At the r2SCAN level, rhombohedral AlRb2CsF6 in No. 166 shows a me* of 0.65 m_0.
According to HLE17, cubic AlIrTaLi in No. 216 (+3% equibiaxial strain in (001)) has a calculated bandgap energy of 0.2 eV.
According to r2SCAN, monoclinic Al4PdIr in No. 12 has a DOS at EF with SOC of 0.19 per eV per atom.
According to r2SCAN, hexagonal Al3Mg5 in No. 193 has an enthalpy of formation of 0.1 eV/atom.
According to r2SCAN, orthorhombic Ga3RhV12 in No. 47 has a V–V nearest-neighbor distance of 2.28 Å, a shortest V–Rh bond length of 2.63 Å and a shortest V–Ga bond length of 2.64 Å.
According to r2SCAN, monoclinic Au3AgPd6 in No. 11 has a DOS at EF with SOC of 0.84 per eV per atom.
According to HSE06, Ag2CoCr2S6 in C2/m has a calculated bandgap energy of 0.0 eV.
At the r2SCAN level, monoclinic MnCaSi2O6 in No. 15 shows a bulk modulus B of 108 GPa. Measurements on it find a bulk modulus of 97.3 GPa (single crystal, high-pressure single-crystal X-ray diffraction).
According to HSE06, cubic PtCo3N in No. 221 ((001) biaxial strain, ε∥ = +2%, ε⊥ = 0) has a magnetic moment of 1.2 Bohr magnetons per atom.
According to r2SCAN, Ru2Cu3 in I4/mmm has an enthalpy of formation of 0.3 eV/atom.
According to HSE06, CoAl2Si2 in C2/m has a calculated bandgap energy of 0.0 eV.
According to r2SCAN, Ti2Ni-type PdMg2 has a vib. free energy (50 K) of 33 meV/atom, a vib. free energy (100 K) of 29 meV/atom, a vib. free energy (200 K) of 11 meV/atom, a vib. free energy (298 K) of -17 meV/atom, a vib. free energy (600 K) of -147 meV/atom and a vib. free energy (1000 K) of -379 meV/atom.
According to r2SCAN, Sr2Pt3In5 in Cmc21 has a density of states at the Fermi energy of 0.50 per eV per atom.
At the r2SCAN level, tetragonal ErKCs2F6 in No. 87 (remark: 4f levels left out) shows a calculated bandgap energy of 7.6 eV.
According to r²SCAN+rVV10, monoclinic In2SiF8 in No. 12 (remark: has imaginary modes; without LO-TO splitting) has a highest phonon wavenumber at q = 0 (without LO–TO splitting) of 795 cm^-1.
At the r²SCAN+rVV10 level, monoclinic PbLiCsSe2 in No. 12 shows a number of electrons in occupied 5p states per Cs atom of 6.0, a Cs 5p-band center vs. VBM (occupied states) of -8.48 eV, a number of electrons in occupied 6s states per Pb atom of 1.9, a Pb 6s-band center vs. VBM (occupied states) of -7.19 eV, a number of electrons in occupied 6p states per Pb atom of 1.8 and a number of electrons in occupied 4p states per Se atom of 5.0.
According to GAM, Pb2SeTe in Imma has an enthalpy of formation of -0.4 eV/atom.
At the r2SCAN level, trigonal Y3AsSe2 in No. 164 shows a volume-specific absorption cross-section σ_abs/V of a small sphere in H₂O (400–700 nm) of 15 μm²/μm³ and a volume-specific absorption cross-section σ_abs/V of a small sphere in H₂O (700–1350 nm) of 30 μm²/μm³.
According to r²SCAN+rVV10, monoclinic TiHfSe4 in No. 10 (remark: has imaginary modes) has a wavenumber of the most imaginary phonon mode of -35 cm^-1.
At the the study of doping limits (r²SCAN, against HSE06's band edges) level, orthorhombic Al2MgSiN4 in No. 31 shows a VBM-referenced Fermi energy at the hole-doping limit of 1.76 eV, an n-type doping limit below the CBM of 1.19 eV and a lower of the n-type and p-type doping limits of 1.19 eV.
According to r²SCAN+rVV10, CaIn2SnTe4 in P2/m has a vib. free energy (50 K) of 15 meV/atom, a vib. free energy (100 K) of 6 meV/atom, a vib. free energy (200 K) of -28 meV/atom, a vib. free energy (298 K) of -73 meV/atom, a vib. free energy (600 K) of -256 meV/atom and a vib. free energy (1000 K) of -559 meV/atom.
According to r2SCAN, tetragonal IrCa2C in No. 123 has a spectral reflectance R(λ) at 450 nm of 31 %, a spectral reflectance R(λ) at 550 nm of 37 %, a spectral reflectance R(λ) at 633 nm of 37 % and a spectral reflectance R(λ) at 650 nm of 35 %.
According to PBEsol, orthorhombic Ni4Pd5 in No. 71 (+2% uniaxial deformation along [100]) has a magnetic moment of 0.5 Bohr magnetons per atom.
At the r²SCAN+rVV10 level, substitutional Au on the Sc site (site 1 of 2) in rhombohedral ScY3O6 in No. 148 (substituted fraction x = 1/4) shows a M_tot per cell of 2 μ_B and a largest local magnetic moment (spin contribution) of 0.900 μ_B.
At the r²SCAN+rVV10 level, orthorhombic P2O3F4 in No. 54 shows a formation energy relative to the convex hull of 2 meV/atom, an E_coh of 4.67 eV/atom and a calculated density of 2.57 g/cc.
At the HSE06 level, Zn incorporated on Ga or In sites at the In0.25Ga0.75N/GaN(0001) heterojunction interface (2.85×10¹⁴ cm⁻²) shows an energy to transfer the dopant from the GaN interior to the interface of -0.13 eV, an energy to transfer the dopant from the In0.25Ga0.75N interior to the interface of 0.03 eV, a partitioning energy (bulk In0.25Ga0.75N minus bulk GaN) of -0.15 eV and a band offset shift (In0.25Ga0.75N − GaN) of 0.15 eV.
At the r2SCAN level, a neutral Sr vacancy in triclinic Sr3Si2B6O16 in No. 2 (Wyckoff position 1a at (0, 0, 0), Sr-rich limit) shows an energy of formation with atoms fixed at their unrelaxed positions of 11.80 eV and a ΔM_net of 2 μ_B.
At the Boltzmann equation in PET-MAD, on a structure that the potential relaxed and DFT didn't level, rhombohedral TiZnO3 in No. 148 (temperature: 300) shows a κC/(κP + κC) at 300 K (phonon BTE, ML potential) of 9.94 %, a MLIP-BTE ratio of four-phonon to total scattering for heat-conducting modes at T = 300 K of 13.4 %, a phonon mean free path at which the normalized cumulative κL reaches 0.5 (BTE with an MLFF, T = 300 K) of 26.7 nm, an a-axis lattice thermal conductivity at 300 K (BTE, machine-learned potential) of 5.99 W/m-K, a lattice thermal conductivity along the b axis at 300 K from the Boltzmann transport equation with a machine-learning potential of 5.99 W/m-K and a lattice thermal conductivity along the c axis at 300 K (BTE, MLIP) of 5.42 W/m-K.
According to r²SCAN+U, a (010)-oriented monoclinic Ni4ZnO5 surface in No. 12 (Ni4ZnO5-terminated, with Ni4ZnO5 beneath) has a calculated electronic band gap of the surface of 1.40 eV.
According to r²SCAN+rVV10, triclinic C15H11NO2S6 in No. 2 has a shortest C–H bond length of 1.08 Å, a C–C nearest-neighbor distance of 1.34 Å, a shortest C–N bond length of 1.34 Å, a shortest C–O bond length of 1.36 Å and a shortest C–S bond length of 1.73 Å.
At the r2SCAN level, orthorhombic InAuGeSe3 in No. 63 shows a number of electrons in occupied 5d states per Au atom of 9.5, an Au 5d-band center vs. VBM (occupied states) of -3.99 eV, a number of electrons in occupied 5s states per In atom of 1.0, an In 5s-band center vs. VBM (occupied states) of -6.23 eV, a number of electrons in occupied 5p states per In atom of 1.6 and a number of electrons in occupied 4s states per Ge atom of 1.9.
According to r2SCAN, trigonal Hf6O in No. 162 (remark: metallic, and in good metals electrons carry most of the heat) has a Pugh's ratio B/G of 1.72, a longitudinal elastic wave velocity (vl) of 4.26 km s⁻¹, a transverse wave speed cT of 2.44 km s⁻¹, a vm of 2.71 km s⁻¹, a θD of 300 K and an amorphous limit of the lattice thermal conductivity of 0.70 W/m-K.